Computed values

crystal & symmetry & case & method & result & experiment \\
\hline
Ba4Bi2O & I4/mmm, #139 & - & r2SCAN+rVV10 & effective hole mass parallel to the ab plane 0.23 mₑ; effective hole mass along the crystallographic c axis 6.5 mₑ & - \\
ordered Hg0.5Cd0.5Te & P3m1, #156 & substitutional nitrogen impurity at the tellurium site, Wyckoff position 1a at (0, 0, 0.37), chemical potentials most favourable to the defect & r2SCAN+rVV10 with HSE06 band edges & formation energy with the Fermi level at midgap 3.76 eV & - \\
Cu(BF4)F & C2/c, #15 & - & r2SCAN meta-GGA & electron effective mass m_n* (density of states) 15 mₑ; effective density of states at the conduction band edge at 300 K 1.4e+21 cm⁻³; ΔE to next CB (same spin) 4.17 eV; effective hole mass 18 mₑ; valence-band density-of-states effective mass 23 mₑ; effective density of states for holes at T = 300 K 2.9e+21 cm⁻³ & - \\
BiAs3 & Pmm2, #25 & - & HSE06 hybrid DFT & computed band gap with SOC 0.00 eV & - \\
Ca2Rh3O8 & C2/m, #12 & (31-1) surface plane, terminated by 2 O over Rh, from the bulk band edges & HSE06 hybrid DFT & conduction band minimum below the vacuum level 4.54 eV & - \\
lanthanum nitride & I4mm, #107 & - & HSE06 hybrid DFT & computed min. direct gap 0.92 eV; computed band gap with SOC 0.81 eV & - \\
ordered In0.5Al0.5Sb & P-4m2, #115 & - & r2SCAN meta-GGA & powder d_eff 114 pm/V; maximum second-order NLO coefficient d for co-polarized fundamental and SH waves 156 pm/V; Miller coefficient 0.086 pm/V & - \\
RbEuO2 & R-3m, #166 & - & r2SCAN meta-GGA & average volume per atom 18.0 Å³ per atom & volume = 17.98 Å³/atom (diffraction) \\
wurtzite BeO & P63mc & +3.6% shear strain between [11-20] and [0001] & GGA-PBEsol & elastic strain energy 3.820 meV/atom; shear stress component 4.919 GPa & - \\
YMg8Zn4 & I4/mmm, #139 & - & r2SCAN meta-GGA & ω_p 4.77 eV; rms Fermi velocity ⟨v_F²⟩^(1/2) 7.55 ×10⁵ m/s; ρ_0λ product 17.7 ×10⁻¹⁶ Ω m²; plasma frequency along the direction where it is lowest 4.14 eV; largest principal plasma frequency 5.84 eV; ρλ product along the best axis 12.9 ×10⁻¹⁶ Ω m² & - \\
SrLa2Ge6 & P6/mmm & - & r2SCAN meta-GGA & absolute value of the nuclear quadrupole coupling constant of lanthanum 6.39 MHz; highest pure quadrupole resonance frequency of lanthanum 1.37 MHz; EFG V_zz (Ge) -8.68 ×10²¹ V/m²; electric field gradient asymmetry η at the germanium nucleus 0.08; absolute value of the nuclear quadrupole coupling constant of germanium 41.1 MHz; highest pure quadrupole resonance frequency of germanium 6.85 MHz & - \\
Zr4C3 & C2/m, #12 & - & r2SCAN meta-GGA & K_0 181 GPa & - \\